Measured properties

formula	volume of the conventional unit cell (lab-measured)
CuBi2O4 (P4/ncc, Z = 4, 290 K, diffraction)	420.9 Å³, or 15.03 Å³ per atom
LaTiO3 (orthorhombic perovskite, Pnma, 20 atoms per cell, 300 K, Pbnm setting, x-ray diffraction)	250.4 Å³, or 12.52 Å³ per atom
Zn2PN3 (Cmc21, 24 atoms per cell, powder X-ray diffraction)	253.5 Å³, or 10.56 Å³ per atom
KCrS2 (α-NaFeO2 type, R-3m, 12 atoms per cell, hexagonal axes)	239.9 Å³, or 19.99 Å³ per atom
InP (zincblende, F-43m, 8 atoms per cell, 232 K)	202 Å³, or 25.25 Å³ per atom
Mn4N (ε, cubic perovskite type, Pm-3m, Z = 1)	57.74 Å³, or 11.55 Å³ per atom
KBF4 (Pnma, 24 atoms per cell, diffraction)	333.6 Å³, or 13.90 Å³ per atom
Fe2As (P4/nmm, Z = 2, 295 K, powder X-ray diffraction)	78.68 Å³, or 13.11 Å³ per atom
HoSnAu (F-43m, 12 atoms per cell, diffraction)	290.6 Å³, or 24.22 Å³ per atom
ZnFe2O4 (spinel, Fd-3m, Z = 8, 293 K)	592.7 Å³, or 10.58 Å³ per atom
TbAs (NaCl type, Fm-3m, Z = 4)	197.5 Å³, or 24.69 Å³ per atom
C8H10Cl2O2Ru (P-1, Z = 2, 150 K, diffraction)	468.5 Å³, or 10.18 Å³ per atom
CeV2IO9 (Pbcm, Z = 4, 100 K, diffraction)	742.4 Å³, or 14.28 Å³ per atom
C4H6O (P21, Z = 4, 298 K, diffraction)	390.2 Å³, or 8.87 Å³ per atom
KAlH6O2F6 (Pa-3, 64 atoms per cell, diffraction)	646.6 Å³, or 10.10 Å³ per atom
GdBi2ClO4 (P4/mmm, Z = 1, diffraction)	134 Å³, or 16.75 Å³ per atom
Ti3Al (α2, D0_19, P63/mmc, Z = 2, at 25 at.% Al)	133.1 Å³, or 16.64 Å³ per atom
CdPd (P4/mmm, Z = 1, diffraction)	33.28 Å³, or 16.64 Å³ per atom
CsGd2Ag3Te5 (Cmcm, 44 atoms per cell, 293 K, diffraction)	1373 Å³, or 31.20 Å³ per atom
TaNO (C2/m, 24 atoms per cell, diffraction)	324.2 Å³, or 13.51 Å³ per atom
CdAu (Pmma, Z = 2)	72.97 Å³, or 18.24 Å³ per atom
Ba3Sn2As4 (P21/c, 36 atoms per cell, diffraction)	1176 Å³, or 32.65 Å³ per atom
C4BrClN2S2 (Pnma, Z = 4, single crystal, 100 K, single-crystal X-ray diffraction)	743.6 Å³, or 18.59 Å³ per atom
CdTe (zinc blende, F-43m, Z = 4)	272.5 Å³, or 34.06 Å³ per atom
BaV2Co2O8 (I41/acd, Z = 8, 298 K, diffraction)	1305 Å³, or 12.55 Å³ per atom
Ag3SbS3 (R3c, hexagonal axes, 42 atoms per cell, 299 K, powder XRD)	922.2 Å³, or 21.96 Å³ per atom
Pr3WO6Cl3 (P63/m, 26 atoms per cell, single crystal, single-crystal XRD)	400 Å³, or 15.39 Å³ per atom
PbO (Pbcm, 8 atoms per cell, diffraction)	152.6 Å³, or 19.08 Å³ per atom
LaP (Fm-3m, Z = 4, diffraction)	217.4 Å³, or 27.18 Å³ per atom
NaCuUS3 (Cmcm, 24 atoms per cell, single crystal, single-crystal X-ray diffraction)	515.5 Å³, or 21.48 Å³ per atom
LiCl (rock salt, Fm-3m, 8 atoms per cell, X-ray diffraction)	135.2 Å³, or 16.90 Å³ per atom
Zr6Co16Ge7 (Mg6Cu16Si7 type, Fm-3m, Z = 4)	1571 Å³, or 13.54 Å³ per atom